Ag2HgSnTe4 (#82) by r2SCAN+rVV10 → density 6.50 g/cm³, energy above competing phases 14 meV/atom, cohesive energy 2.69 eV/atom
ordered AlSb0.5As0.5 (#123), uniaxial strain ε = -1.2% along [110] by DFT-PBEsol (remark: doubtful) → lowest optical phonon at the zone centre (negative if imaginary) -57.19 cm⁻¹
Y6Sn2BiTe3 (#12) by r2SCAN+rVV10 → elastic constant (C44) 62.2 GPa, elastic constant (C55) 31.5 GPa, elastic constant (C66) 28.0 GPa, elastic constant (C15) 15.7 GPa, elastic constant (C25) -7.6 GPa, elastic constant (C35) -6.2 GPa
LaAgSb2 (#129) by PBEsol + SOC → plasma energy 4.0 eV, root mean square Fermi speed 0.68 ×10⁶ m/s, coupling weighted logarithmic mean phonon energy 11 meV, coupling weighted root mean square phonon energy 13 meV, lambda times mean square phonon energy 51 meV², phonon energy below which half of lambda lies 12 meV; vs experiment: plasma energy 5.01 eV (single crystal, in the basal plane, 295 K, reflectivity)
YSi5 (I4/mmm) by DFT (r2SCAN) → density 3.47 g/cm³, energy above competing phases 250 meV/atom, cohesive energy 4.65 eV/atom, states at Fermi level 0.44 per eV per atom
RuCo3Cu2 (#38), neutral Cu vacancy (next to 6 Co and 6 Cu), periodic cell with 36 atoms by GAM → density of states within about 0.4 eV of the Fermi level 1.002 states/eV per atom, spin polarisation near the Fermi level -40.40 %, net spin moment of the cell 34.6 μB, largest spin moment on one atom 1.860 μB
Zr4RhAg (Cmmm) by DFT (r2SCAN) → permittivity at 633 nm (ε1) -4.7, permittivity at 633 nm (ε2) 29
Ni3Pt4Cu (#51) by DFT (r2SCAN) → states at the Fermi level per eV per atom of its element (Ni 3d) 1.16, states at the Fermi level per eV per atom of its element (Pt 5d) 0.65, states at the Fermi level per eV per atom of its element (Cu 3d) 0.27